{"formula": "monoclinic Tl₃In₂Br₆", "sg": "C2/m", "xc": "r²SCAN+rVV10", "daylight transmittance of a 10 nm film [%]": 78, "spectral extent of optical hyperbolicity [eV]": 0.60, "absorptive part ε2 of the interband dielectric function averaged from 800 to 2500 nm": 0.00}
{"formula": "hexagonal BaPt₄Al₆", "sg": "P6̄m2", "xc": "DFT (r2SCAN)", "principal EFG component Vzz at the Ba site [×10²¹ V/m²]": -8.15, "Ba quadrupolar asymmetry parameter ηQ": 0.00, "Ba quadrupolar coupling magnitude [MHz]": 46.5, "highest Ba NQR frequency [MHz]": 23.3}
{"formula": "LaNi2In", "sg": "P63/mmc", "case": "(10-10) surface, 11.5 Å film", "xc": "DFT-PBEsol", "density of states within about 0.2 eV of the Fermi energy [states/eV per atom]": 0.756}
{"formula": "glassy gallium-germanium-arsenic-selenium (25 at.% Ga, 20 at.% Ge, 24 at.% As and 31 at.% Se)", "xc": "r²SCAN+rVV10", "remark": "a learned potential made the glass", "density [g/cm^3]": 4.967, "E [GPa]": 49.136, "average CN": 3.377, "average nearest-neighbor bond length [angstrom]": 2.472, "energy of formation [eV per atom]": -0.236}
{"formula": "orthorhombic germanium monosulfide", "sg": "Pnma", "xc": "r²SCAN+rVV10", "static dielectric constant ε0": 18.0, "experiment": "static permittivity 25.1 (along c)"}
{"formula": "tetragonal CdZnGe₂P₄", "sg": "I4̄", "case": "Ge(Zn) defect", "xc": "hybrid DFT (HSE06)", "(2+/1+) defect level above the top of the valence band [eV]": 1.01, "(2+/1+) defect level below the bottom of the conduction band [eV]": 0.84, "(1+/0) defect level above the top of the valence band [eV]": 1.25, "(1+/0) defect level below the bottom of the conduction band [eV]": 0.59}
{"formula": "monoclinic Ca₂Te₃O₈", "sg": "C2/c", "xc": "hybrid DFT (HSE06)", "calculated VBM–CBM gap [eV]": 4.94}
{"formula": "tetragonal Ni₃PdAl₄", "sg": "P4/mmm", "xc": "DFT (r2SCAN)", "partial DOS of Ni 3d states at EF per eV and Ni atom": 0.46, "partial DOS of Pd 4d states at EF per eV and Pd atom": 0.19, "partial DOS of Al 3p states at EF per eV and Al atom": 0.25}
{"formula": "orthorhombic Ca₃Ga₂Al₉", "sg": "Immm", "xc": "DFT (r2SCAN)", "bulk modulus B [GPa]": 60}
{"formula": "monoclinic CaHg₃Cl₈", "sg": "Cm", "xc": "r²SCAN+rVV10", "E above hull [meV per atom]": 85, "cohesive energy (E_coh) [eV per atom]": 2.50, "density [g/cm^3]": 3.98, "formation energy per atom including spin-orbit coupling [eV per atom]": -1.245}
{"formula": "monoclinic Ni₃Au₂Zn₄", "sg": "C2/m", "xc": "DFT (r2SCAN)", "400–700 nm absorption cross section per volume of a sphere in water in the small-particle limit [μm²/μm³]": 19, "700–1350 nm absorption cross section per volume of a sphere in water in the small-particle limit [μm²/μm³]": 5.0}
{"formula": "LaTiN2", "sg": "P4/mmm", "xc": "DFT (r2SCAN)", "ρλ perpendicular to the c-axis [10⁻¹⁶ Ω m²]": 45.48, "ρ0λ along c [10⁻¹⁶ Ω m²]": 12.23}
{"formula": "Fm3̄m LaTe(100) on a Fm3̄m MgO(100) substrate", "xc": "r²SCAN+rVV10", "shortest distance across the interface [angstrom]": 2.95, "dipole potential step across the interface [eV]": 0.674}
{"formula": "tetragonal TaCo", "sg": "P4/nmm", "xc": "BLYP", "density of states within about 0.2 eV of the Fermi energy [states/eV per atom]": 1.286, "⟨vF⟩ [10⁵ m/s]": 2.309, "spin polarisation in the vicinity of the Fermi level [%]": -47.86, "largest atomic spin magnetic moment [μB]": 0.554}
{"formula": "hexagonal YbCuSb", "sg": "P6₃/mmc", "xc": "DFT (r2SCAN)", "shortest Cu–Sb bond length [angstrom]": 2.55, "shortest Yb–Sb bond length [angstrom]": 3.23}
{"formula": "monoclinic K₃AcBi₂S₆", "sg": "C2/m", "case": "evaluated at temperature T = 300 K", "xc": "r²SCAN+rVV10", "cubic anharmonic force as a percentage of the harmonic force at classical thermal displacements": 20, "four-phonon share of heat-carrying phonon scattering in per cent": 16, "off-diagonal contribution to lattice thermal conductivity in percent": 17}
{"formula": "HoIrSi3", "sg": "I4mm", "xc": "DFT (r2SCAN)", "remark": "metallic, and in good metals electrons carry most of the heat", "Pugh's ratio B/G": 2.19, "longitudinal sound velocity vL [km/s]": 5.11, "shear sound velocity [km/s]": 2.72, "average sound velocity [km/s]": 3.04, "θD [K]": 353, "κ_min [W m-1 K-1]": 0.89}
{"formula": "tetragonal AuInSe₂", "sg": "I4̄2m", "xc": "r²SCAN+rVV10", "shear modulus [GPa]": 8.8, "E [GPa]": 23.7, "Poisson's ratio ν": 0.35, "density [g/cm^3]": 7.04, "hydrostatic bulk modulus [GPa]": 25.7, "universal anisotropy": 13}
{"formula": "monoclinic TeCl", "sg": "C2/m", "xc": "r²SCAN+rVV10", "formation energy [eV per atom]": -0.49}
{"formula": "hexagonal Mn₃Sn₂Ge", "sg": "P6/mmm", "xc": "DFT (r2SCAN)", "magnetic moment per atom [μB/atom]": 1.25}
{"formula": "tetragonal TiSiC₂", "sg": "P4̄m2", "case": "+0.8% axial strain in the [100] direction", "xc": "hybrid DFT (HSE06)", "calculated Eg^dir [eV]": 1.678}
{"formula": "alpha-copper thiocyanate", "xc": "revTPSS", "formation energy [eV per atom]": 0.28}
{"formula": "NaHgPS4", "sg": "I-4", "xc": "r²SCAN+rVV10 shifted to the HSE06 gap", "refractive index n (λ → ∞)": 2.18, "ε∞": 4.76, "index of refraction at 589 nm": 2.30, "birefringence in the long-wavelength limit": 0.097, "refractive-index anisotropy at 589 nm": 0.091, "Abbe number": 13}
{"formula": "trigonal SnPtS₂Se₂", "sg": "P3̄m1", "xc": "HSE06+D3(BJ)", "calculated VBM–CBM gap [eV]": 0.56}